Co2Pd (P-3m1) by r2SCAN => site moments (Co) 2.03 μB, site moments (Pd) 0.26 μB
KYW2O8 (C2/c) by r2SCAN => electrons per atom (filled shells, K 3p) 6.0, band centre from the valence band top (filled shells, K 3p) -10.93 eV, electrons per atom (filled shells, Y 4d) 1.1, band centre from the valence band top (filled shells, Y 4d) -2.60 eV, electrons per atom (filled shells, W 5d) 3.1, band centre from the valence band top (filled shells, W 5d) -3.76 eV
Li2BaPtCl8 (P-1, no. 2) by r2SCAN+rVV10 => formation energy -1.71 eV/atom
AgBiOS (P4/nmm) by r2SCAN (remark: has imaginary modes; without LO-TO splitting) => highest zone-center phonon 442 cm-1
double perovskite LiSr2ReO6 (I4/m, no. 87) by r2SCAN => strongest infrared line 301 cm-1, strongest infrared line's intensity 3347 km/mol, total infrared intensity 8988 km/mol, highest polar longitudinal frequency 763 cm-1
epsilon-NbN (P63/mmc) by r2SCAN => volume 10.9 Å³/atom [observed: NbN (Fm-3m): volume 10.57 Å³/atom (diffraction)]
Y4Ti3GeO14 (R-3m, no. 166), missing yttrium atom, site 3a at 0 0 0, in the growth that favours it most by r2SCAN with HSE06 band edges => formation energy with Fermi level at valence band top (charge +3) 2.72 eV, formation energy with Fermi level at valence band top (charge +2) 3.53 eV, formation energy with Fermi level at valence band top (charge +1) 4.01 eV, formation energy with Fermi level at valence band top (charge 0) 4.81 eV, formation energy with Fermi level at valence band top (charge -3) 7.33 eV
LiHf2ZrRu2Ir3Al2Si (P3m1, no. 156), (10-14) slab by r2SCAN (remark: may be polar) => surface energy 2.21 J/m2